Calculated properties

La2PtO4 (Cmce, No. 64), temperature: 300 K
functional: r2SCAN
frequency ω at which the normalized cumulative κ_L of 100 nm grains reaches 50%: 79 cm-1
frequency ω at which the normalized cumulative κ_L of 100 nm grains reaches 90%: 340 cm-1

Ti2V2W3Zn (P4mm, No. 99)
functional: r2SCAN
theoretical density: 11.16 g cm⁻³
crystal binding energy relative to isolated atoms: 5.60 eV per atom
N(E_F): 0.875 per eV per atom

Mn2Fe3Co2Pt (C2/m)
functional: r2SCAN
electronic density of states near the Fermi level (within about 0.2 eV): 0.420 states/eV per atom
spin polarization near the Fermi level: -35.22 %
max. atomic spin moment m_s: 3.558 μB

TiRuNiAl (F-43m, No. 216), point defect Ti_Ni (q = 0), 32-atom supercell, referenced to the pure elements
functional: LAK
remark: doubtful: it includes the strain energy of another functional's geometry
formation enthalpy: 0.97 eV

CsPbMgCl6 (P312, No. 149)
functional: r2SCAN+rVV10
volume per atom: 33.7 Å^3/atom

Au6Zn8Ga (R-3)
functional: r2SCAN
calculated band gap with SOC: 0.00 eV

CsNaMnAs2O6 (P21, No. 4), point defect Vac_O (q = 0), μ_O at the O-rich limit
functional: r2SCAN+U
formation enthalpy: 2.41 eV

BaAgZn2Ga (Imm2)
functional: r2SCAN
ΔE_f: -0.27 eV per atom

Ba6PdPtIn (P312, No. 149)
functional: r2SCAN
absolute value of the nuclear quadrupole coupling constant of palladium: 13.1 MHz
position of the highest-frequency peak in the palladium NQR spectrum: 3.92 MHz
main component V_zz of the EFG tensor at In: 4.63 ×10²¹ V/m²
asymmetry parameter η of the In EFG tensor: 0.00
absolute value of the nuclear quadrupole coupling constant of indium: 86.5 MHz
position of the highest-frequency peak in the indium NQR spectrum: 14.4 MHz

LaCo2Ga2 (P4/nmm, No. 129)
functional: r2SCAN
Weiss temperature: -346 K

Ca2RhAg (P4/mmm, No. 123)
functional: r2SCAN
real permittivity ε′ at 633 nm: -12
imaginary part of the dielectric function at 633 nm: 9.5

MnPt4Cu3 (Pmmm, No. 47)
functional: BEEF-vdW
magnetic moment: 0.53 μ_B/atom

Ti(HAsO4)2·H2O (P21/c, No. 14)
functional: r2SCAN+rVV10
average Bader volume of Ti: 6.8 Å³
average Bader volume of H: 1.8 Å³
average Bader volume of As: 7.6 Å³
average Bader volume of O: 15.4 Å³

LaZrIr2Zn (I-4m2, No. 119)
functional: r2SCAN
product of resistivity and electron mean free path along the least favourable axis: 19.9 ×10⁻¹⁶ Ω m²

NbCoRh (Ima2, No. 46)
functional: r2SCAN
main component V_zz of the EFG tensor at Nb: -3.44 ×10²¹ V/m²
asymmetry parameter η of the Nb EFG tensor: 0.08
absolute value of the nuclear quadrupole coupling constant of niobium: 26.6 MHz
position of the highest-frequency peak in the niobium NQR spectrum: 4.44 MHz
main component V_zz of the EFG tensor at Co: -2.09 ×10²¹ V/m²
asymmetry parameter η of the Co EFG tensor: 0.19

Ti2VPt5 (P4/mmm, No. 123), u: 4.9, double counting: fixed, bands: r2scan, kelvin: 600
functional: r2SCAN+DMFT at 600 K with U = 4.9 eV and a fixed double counting
percentage of magnetic-ion-derived states at the poorer edge of the DMFT gap E_g, reported as 0 if E_g is zero or set by a wide band: 0.00 %

SnGe2Te3 (Immm)
functional: r2SCAN+rVV10
wavelength of the reflectance dip: 570 nm
reflectivity at the dip: 75 %

PbBr2 (Fm-3m)
functional: LDA
wavenumber of the lowest-lying optical phonon at the Brillouin zone centre (negative if imaginary): 63.56 cm-1

LaCr2Si2 (I4/mmm, No. 139), double counting: fixed, bands: r2scan, kelvin: 600
functional: r2SCAN+DMFT at 600 K with a fixed double counting
percentage of magnetic-ion-derived states at the poorer edge of the DMFT gap E_g, reported as 0 if E_g is zero or set by a wide band: 0.00 %

huebnerite MnWO4
functional: PBE
b lattice parameter: 5.814 Å
lattice parameter c: 5.015 Å
β: 91.09 °
measured: a = 4.83, b = 5.76, c = 4.994 Å (X-ray diffraction, on the paper's own axes)

Ag3Cu3P2S8 (P1, No. 1), point defect Cu_Ag, Wyckoff position 1a at (0.01, 0.47, 0.74), chemical potentials most favourable to the defect
functional: r2SCAN with HSE06 band edges
formation energy at the VBM for charge state 0: -0.02 eV
formation energy at the VBM for charge state -1: 2.37 eV
formation energy at the VBM for charge state -2: 4.78 eV

ScS (R3m), (01-12) surface
functional: RPBE
RPBE E_ads(N2, molecular): -1.40 eV

CaPdIn (P-62m)
functional: r2SCAN
CIELAB lightness: 83
CIE a*: 5
b* (CIELAB color): 16
CIELAB chroma: 17

YSc3Zr2N6 (C2/m, No. 12)
functional: r2SCAN
unscreened Drude plasma frequency ħω_p: 5.34 eV
lowest unscreened intraband plasma energy over electric-field directions: 5.19 eV
energy of the lowest plasmon mode: 2.00 eV
transparency window width above the plasmon energy: 0.73 eV
−Re(ε)/Im(ε) at a wavelength of 633 nm: 0.55
solar absorptance of an opaque sample: 43 %

Y2Ir12P7 (P-3, No. 147)
functional: r2SCAN
stiffness coefficient c11: 362 GPa
stiffness coefficient c12: 210 GPa
stiffness coefficient c13: 177 GPa
stiffness coefficient c33: 309 GPa
stiffness coefficient c44: 59.3 GPa
stiffness coefficient c14: -32.7 GPa

CsLuS2 (P63/mmc), at 600 K
functional: r2SCAN+rVV10
median mean free path Λ of thermal energy carriers: 13 nm
κ-weighted median phonon speed: 2.0 km/s
median lifetime of the phonons responsible for heat conduction: 6.7 ps

Ca2BiSbO6 (R-3, No. 148)
functional: LDA
electron band mass: 0.64 mₑ

Ca6S5 (C2/m)
functional: HSE06
calculated direct gap E_g^dir: 0.99 eV
calculated band gap with SOC: 0.90 eV

Ni7GaP2 (I4/mmm, No. 139)
functional: MACE-MPA-0 (machine-learned potential)
wavenumber of the lowest-lying optical phonon at the Brillouin zone centre (negative if imaginary): 108.8 cm-1

cubic BAs, +1% uniaxial deformation along [001]
functional: SCAN+rVV10
volume per atom: 13.7 Å^3/atom
measured: unstrained BAs (F-43m): volume = 13.63 Å³/atom (diffraction)

Sc6Al2O (Fm-3m, No. 225)
functional: PBEsol
remark: without LO-TO splitting
highest optical phonon frequency at Γ: 456 cm-1

UCrP (P21/m)
functional: r2SCAN
main component V_zz of the EFG tensor at Cr: 2.08 ×10²¹ V/m²
asymmetry parameter η of the Cr EFG tensor: 0.03
absolute value of the nuclear quadrupole coupling constant of chromium: 7.55 MHz
position of the highest-frequency peak in the chromium NQR spectrum: 3.77 MHz
main component V_zz of the EFG tensor at P: 0.67 ×10²¹ V/m²
asymmetry parameter η of the P EFG tensor: 0.59